K3Po2S in No. 189
functional: r2SCAN+rVV10
theoretical band gap: 0.0 eV

HoLiMgN4W in No. 7
functional: DD-r2SCANH
remark: 4f levels left out
theoretical band gap: 4.4 eV

stannite Cu2S4SiZn in No. 121
functional: GW (G0W0 from HSE06)
theoretical band gap: 2.5 eV
expt.: Cu2S4SiZn (orthorhombic, wurtzite-derived, Pmn21): band gap 3.25 eV

BaSrMgTeO6 in F-43m
functional: GW (G0W0 from r2SCAN)
theoretical band gap: 5.1 eV

Rb2Li2PbO4 in C2/m, (010) surface, 6.9 Å film
functional: GGA-PBEsol
theoretical band gap: 0.8 eV

Ca3MoO6 in P21/c
functional: HSE
theoretical band gap: 3.8 eV

(10-10)-oriented GeSb2Zr6 surface in No. 189, 6.5 Å film
functional: r2SCAN+SOC
theoretical band gap: 0.0 eV

NaLiHgTe2 (sodium lithium mercury telluride) in No. 12
functional: r2SCAN+rVV10
theoretical band gap: 0.8 eV

Ta2Cr intermetallic in No. 139, (001) slab, 14.5 Å film
functional: HISS
theoretical band gap: 0.0 eV

C10H8ClN3O2Zn in No. 2
functional: HSE
theoretical band gap: 3.8 eV

MgY2Li intermetallic in No. 99
functional: HSE
theoretical band gap: 0.0 eV

MnB4 (manganese boride) in No. 58, +2.25% uniaxial strain along [100], other dimensions held
functional: GGA-PBEsol
theoretical band gap: 0.0 eV

TeSe5 in C2
functional: GW (G0W0 from r2SCAN)
theoretical band gap: 1.4 eV

CdHg2S2Se in No. 160, -2.25% biaxial strain in the (0001) plane
functional: HSE12s
theoretical band gap: 0.7 eV

Ca2O3S3Zr2 in No. 42
functional: evGW0@r2SCAN
theoretical band gap: 3.0 eV

Li2MgPd3O8 in R-3m
functional: HSE
theoretical band gap: 2.9 eV

Mg4Mo2N (magnesium molybdenum nitride) in No. 139
functional: HSE03
theoretical band gap: 0.0 eV

FO4PTi in No. 15
functional: r²SCAN
theoretical band gap: 3.0 eV

CrNbO4 (chromium niobium oxide) in No. 12
functional: HSE
theoretical band gap: 4.3 eV
expt.: CrNbO4 (alloy, P42/mnm): band gap 2.39 eV (UV-vis diffuse reflectance)

Ba3Pd4In2 intermetallic in No. 12
functional: r²SCAN
theoretical band gap: 0.0 eV

Cd3SSe3Sn in No. 160
functional: DFT-LDA
theoretical band gap: 0.0 eV

Pd6Au5Al intermetallic in No. 71
functional: HSE
theoretical band gap: 0.0 eV

Rb2TaNbO6 (rubidium tantalum niobium oxide) in No. 8, on the lattice of K2TaNbO6
functional: r²SCAN
theoretical band gap: 2.4 eV

eulytite (Bi4O12Si3)
functional: optB86b-vdW
theoretical band gap: 4.0 eV
expt.: optical gap 4.35 eV (single crystal, transmission cut-off wavelength)

B2BiO7PbSb in No. 146
functional: RS-DDH
theoretical band gap: 3.4 eV

In4Cd3 intermetallic in No. 166, at 1.5 GPa
functional: r²SCAN
theoretical band gap: 0.0 eV

MnO24P6Sb3 in No. 1
functional: HSE
theoretical band gap: 3.2 eV

FrNaCdS2 (francium sodium cadmium sulfide) in No. 119
functional: HSE
theoretical band gap: 2.6 eV

La3Mg2TaO9 in P21/c
functional: HSE
theoretical band gap: 5.3 eV
expt.: LaMg0.6667Ta0.3333O3 (alloy, perovskite): optical gap 4.6 eV (powder, diffuse reflectance)

Sr2CaWO6 (strontium calcium tungsten oxide) in No. 59
functional: HSE
theoretical band gap: 4.3 eV
expt.: Sr2CaWO6 (P21/c): band gap 3.6 eV (powder, diffuse reflectance)

F4La2O2Sr in No. 139
functional: GGA-PBEsol
theoretical band gap: 2.9 eV

AgBi2S3Se2SnTl in No. 160
functional: HSE
theoretical band gap: 0.5 eV